Simulation summary

Formula  Space group  Case  Theory  Remark  Magnetic moment [μB per atom]  experiment
Ba6PtGeBi  P-6  -  DFT-r2SCAN  -  0.00  -
triclinic Sr16Ru15O48  P-1  -  DFT-r2SCAN  -  0.38  -
cubic MnCo  Pm-3m  -  DFT (LDA)  -  1.94  -
trigonal Ba2Ir  P-3m1  -  r2SCAN+rVV10  the magnetic order is undecided  0.04  -
cubic La4Rh3  I-43d  -  DFT-r2SCAN  -  0.00  -
rhombohedral Ti6WO12  R-3  -  DFT-PBEsol  doubtful: two programs disagree under PBEsol  0.32  -
monoclinic La12Bi3PdSe8  C2/m  -  r2SCAN+rVV10  -  0.00  -
trigonal Ba4Ir2O9  P-3m1  -  DFT-r2SCAN  -  0.27  -
GdY2Mg3Ru2Pt  Amm2  -  DFT-r2SCAN  -  0.00  -
monoclinic AgCrP2S6  P2/c  -  rSCAN  not the ground state  0.30  -
triclinic RbTlCuBr6  P1  -  r2SCAN+U+rVV10  -  0.00  -
tetragonal Mg2CdZnTe4  I-4  -  DFT-r2SCAN  -  0.00  -
monoclinic Fe(PO4)F  C2/c  -  r2SCAN+U  -  0.00  -
B2AsP  I-42d  -  HSE06+D3  -  0.00  -
hexagonal EuIn2As2  P63/mmc  -  r2SCANh  in its own antiferromagnetic order  0.00  saturation moment per atom 1.4 μB (hexagonal, single crystal, in a saturating field, 5 K, SQUID magnetisation)
MgNiPtZn  F-43m  on the lattice of MgIrPtZn  DFT-r2SCAN  doubtful: the cells may be in different spin or electronic states, so their differences needn't come from the stated change  0.08  -
monoclinic NbSe3  P21/m  -  SCAN  -  0.00  -
orthorhombic URhSi  Pnma  -  DFT-r2SCAN  -  0.00  saturation moment per atom 0.1667 μB (single crystal, 1.5 K, magnetization)
orthorhombic CoPd5  Cmmm  -  DFT-r2SCAN  -  0.66  -
tetragonal CsSc2As2  I4/mmm  -  r2SCAN+rVV10  the magnetic order is undecided  0.00  -
triclinic CuCoP2O7  P1  -  r2SCAN+U  -  0.00  -
rhombohedral Zn2TiO4  R-3  -  r2SCAN+rVV10  -  0.00  -
tetragonal Mn3Fe9O16  P-4m2  -  r2SCAN+U  -  0.75  -
cubic VIr7  Fm-3m  -  DFT-r2SCAN  -  0.07  -